With PET-OMat-S (machine-learned potential), we obtain for MgMnCo4Au2N2 [No. 139] (remark: without LO-TO splitting) a highest phonon wavenumber at q = 0 (without LO–TO splitting) of 589 cm^-1.
With SevenNet-l3i5 (machine-learned potential), we obtain for AlVTa2O8 [No. 82] (remark: without LO-TO splitting) a highest phonon wavenumber at q = 0 (without LO–TO splitting) of 751 cm^-1.
Calculations on Ca3MoN3 [No. 63] with r2SCAN+U (remark: without LO-TO splitting) yield a highest phonon wavenumber at q = 0 (without LO–TO splitting) of 772 cm^-1.
With r2SCANh, we obtain for LiNbMoO6 [No. 146] (remark: without LO-TO splitting) a highest phonon wavenumber at q = 0 (without LO–TO splitting) of 883 cm^-1.
Calculations on CoPtNi6 [P-6m2] with PET-OMat-S (machine-learned potential) (remark: without LO-TO splitting) yield a highest phonon wavenumber at q = 0 (without LO–TO splitting) of 280 cm^-1.
With WC, we obtain for LuGaO3 [No. 74] (remark: without LO-TO splitting) a highest phonon wavenumber at q = 0 (without LO–TO splitting) of 696 cm^-1.
Calculations on CsInSe3 [No. 9] with PET-OMAD-S (machine-learned potential) (remark: without LO-TO splitting) yield a highest phonon wavenumber at q = 0 (without LO–TO splitting) of 268 cm^-1.
With PET-MAD-S 1.6 (machine-learned potential), we obtain for CdZn3Se3Te [No. 156] (remark: without LO-TO splitting) a highest phonon wavenumber at q = 0 (without LO–TO splitting) of 225 cm^-1.
Calculations on Ti4S3O3 [C2] with GGA-PBEsol (remark: without LO-TO splitting) yield a highest phonon wavenumber at q = 0 (without LO–TO splitting) of 534 cm^-1.
Calculations on RbBiIn2I6 [R3] with MACE-MPA-0 (machine-learned potential) (remark: without LO-TO splitting) yield a highest phonon wavenumber at q = 0 (without LO–TO splitting) of 103 cm^-1.
With rVV10, we obtain for Al4Se3S3 [Cm] (-1% uniaxial strain along [001]) (remark: without LO-TO splitting) a highest phonon wavenumber at q = 0 (without LO–TO splitting) of 482 cm^-1.
With optB88-vdW, we obtain for SrPdAs [No. 194] (remark: without LO-TO splitting) a highest phonon wavenumber at q = 0 (without LO–TO splitting) of 211 cm^-1.
With r2SCAN+rVV10, we obtain for CsRbCa2Bi2 [No. 99] (remark: without LO-TO splitting) a highest phonon wavenumber at q = 0 (without LO–TO splitting) of 190 cm^-1.
With GGA-PBEsol, we obtain for Na2SrO2 [No. 164] (remark: without LO-TO splitting) a highest phonon wavenumber at q = 0 (without LO–TO splitting) of 391 cm^-1.
Calculations on BaAg2SnSeS3 [No. 1] with r2SCAN+rVV10 (remark: without LO-TO splitting) yield a highest phonon wavenumber at q = 0 (without LO–TO splitting) of 349 cm^-1.
Calculations on SrMgPdAg [No. 160] with GGA-PBEsol (remark: without LO-TO splitting) yield a highest phonon wavenumber at q = 0 (without LO–TO splitting) of 275 cm^-1.
With r²SCAN, we obtain for CuGa5O8 [No. 216] (remark: without LO-TO splitting) a highest phonon wavenumber at q = 0 (without LO–TO splitting) of 698 cm^-1.
With r²SCAN, we obtain for ZrTiAu8 [P4/m] (remark: without LO-TO splitting) a highest phonon wavenumber at q = 0 (without LO–TO splitting) of 202 cm^-1.
Calculations on PdMgF6 [No. 148] (on the lattice of PdZnF6) with PET-OMAD-S (machine-learned potential) (remark: without LO-TO splitting) yield a highest phonon wavenumber at q = 0 (without LO–TO splitting) of 588 cm^-1.
Calculations on SrO2 [No. 15] with r²SCAN (remark: without LO-TO splitting) yield a highest phonon wavenumber at q = 0 (without LO–TO splitting) of 887 cm^-1. In experiments on SrO2 (I4/mmm), the highest zone-centre phonon is 865 cm⁻¹ (powder, Raman).
With GGA-PBEsol, we obtain for Na2ZnSiSe2S2 [No. 5] (remark: without LO-TO splitting) a highest phonon wavenumber at q = 0 (without LO–TO splitting) of 511 cm^-1.
With PET-MAD-S 1.6 (machine-learned potential), we obtain for In2AlGaSe4 [No. 121] (remark: without LO-TO splitting) a highest phonon wavenumber at q = 0 (without LO–TO splitting) of 380 cm^-1.
With MACE-MPA-0 (machine-learned potential), we obtain for SrLaCo [No. 63] (remark: without LO-TO splitting) a highest phonon wavenumber at q = 0 (without LO–TO splitting) of 207 cm^-1.
Calculations on SnPtS4 [No. 10] with rVV10 (remark: without LO-TO splitting) yield a highest phonon wavenumber at q = 0 (without LO–TO splitting) of 316 cm^-1.
Calculations on PdCu2Sn4 [No. 166] with GGA-PBEsol (remark: without LO-TO splitting) yield a highest phonon wavenumber at q = 0 (without LO–TO splitting) of 198 cm^-1.
Calculations on WMo2O6 [No. 136] with r2SCAN+U (remark: without LO-TO splitting) yield a highest phonon wavenumber at q = 0 (without LO–TO splitting) of 819 cm^-1.
With PET-OMat-S+D3(BJ) (machine-learned potential), we obtain for AcRhH6 [R-3m] (-3% biaxial strain in the (0001) plane, other dimensions held) (remark: without LO-TO splitting) a highest phonon wavenumber at q = 0 (without LO–TO splitting) of 1975 cm^-1.
Calculations on InAl4P3As2 [No. 44] (-3.6% biaxial strain in the (001) plane, other dimensions held) with SevenNet-l3i5 (machine-learned potential) (remark: without LO-TO splitting) yield a highest phonon wavenumber at q = 0 (without LO–TO splitting) of 462 cm^-1.
With HSE06, we obtain for Cd3SnSe4 [No. 121] (-1% uniaxial strain along [100]) (remark: without LO-TO splitting) a highest phonon wavenumber at q = 0 (without LO–TO splitting) of 171 cm^-1.
Calculations on MgHg3S4 [No. 215] with r2SCAN+rVV10 (remark: without LO-TO splitting) yield a highest phonon wavenumber at q = 0 (without LO–TO splitting) of 338 cm^-1.
With SevenNet-0 (machine-learned potential), we obtain for Sr2RhFeGe2 [No. 115] (remark: without LO-TO splitting) a highest phonon wavenumber at q = 0 (without LO–TO splitting) of 241 cm^-1.
With r²SCAN, we obtain for MgHgS2 [No. 122] (remark: without LO-TO splitting) a highest phonon wavenumber at q = 0 (without LO–TO splitting) of 356 cm^-1.